Measurements on ZnAl2Se4 (chalcopyrite type, I-4) find a density of 4.37 g/cm³. r2SCAN gives zinc aluminum selenide in I-42m, tetragonal a ρ of 4.306 g cm⁻³, a ⟨d$_{NN}$⟩ of 2.415 Å, a cell parameter a of 5.448 Å, a unit cell dimension c of 11.31 Å and a closest interatomic contact involving zinc of 2.457 Å.

r2SCAN predicts that Y$_{4}$GeN$_{3}$ in P6$_{3}$/mmc, hexagonal has a shear modulus μ of 91 GPa and a tensile modulus of 223 GPa.

AK13 gives Th$_{2}$N$_{2}$Se in P-3m1, trigonal a relative permittivity ε$_{r}$ (electronic contribution, averaged over directions) of 7.128 and a mean long-wavelength refractive index of 2.670.

HSE06 predicts that Ni$_{\mathrm{Y}}$ in xenotime yttrium phosphate in I4$_{1}$/amd, tetragonal has a (3−/2−) charge transition level above the VBM of 7.78 eV and a (3−/2−) charge transition level below the CBM of 0.05 eV.

r2SCAN gives Ca$_{2}$HfSnO$_{6}$ in C2/m, monoclinic (on the lattice of Sr2HfSnO6) a lowest zone-center optical phonon frequency (negative if imaginary) of 61.29 cm^-1, a relative permittivity ε$_{r}$ (electronic contribution, averaged over directions) of 3.973 and a mean long-wavelength refractive index of 1.993.

HSE06 gives gadolinium molybdate in P-42$_{1}$m, tetragonal a calculated minimum direct band gap of 5.10 eV and a bandgap calculated with spin–orbit coupling (SOC) of 5.08 eV.

r2SCAN+rVV10 with HSE06 band edges gives Ba$_{\mathrm{Cs}}$ in Cs$_{2}$NaErCl$_{6}$ in Fm-3m, cubic (remark: further charges may be stable) a no. of unpaired e⁻ (charge +1) of 0.00 and a no. of unpaired e⁻ (charge 0) of 1.

r2SCAN gives CoRh3Zn4 in Im-3m a shear modulus μ of 78 GPa and a tensile modulus of 204 GPa.

When InSb (F-43m) is measured, the volume is 33.98 Å³/atom (diffraction). r2SCAN+rVV10 gives zinc-blende InSb in F-43m an average volume per atom of 34.8 Å³/atom.

r2SCAN+rVV10 predicts that Sr8BiSb5 in I-4 has a principal component of the electric field gradient at the bismuth site of 10.8 ×10²¹ V/m², a Bi quadrupolar asymmetry parameter η$_{Q}$ of 0.00, a size of the Bi NMR quadrupolar coupling C$_{Q}$ of 111 MHz and a highest Bi NQR frequency of 18.4 MHz.

r2SCAN predicts that TiCo$_{4}$Ir in F-43m, cubic has a plasma frequency ω$_{p}$ of 2.94 eV, an rms electron group velocity at E$_{F}$ of 2.53 ×10⁵ m/s, a ρλ of 17.6 ×10⁻¹⁶ Ω m² and a spin polarization of the current of 67 %.

r2SCAN+rVV10 predicts that Sr$_{6}$TeSe$_{5}$ in C2/m, monoclinic has a vibrational contribution to the free energy at 50 K of 21 meV atom⁻¹, a vibrational contribution to the free energy at 100 K of 15 meV atom⁻¹, a vibrational contribution to the free energy at 200 K of -11 meV atom⁻¹, a vibrational contribution to the free energy at 298 K of -48 meV atom⁻¹, a vibrational contribution to the free energy at 600 K of -207 meV atom⁻¹ and a vibrational contribution to the free energy at 1000 K of -477 meV atom⁻¹.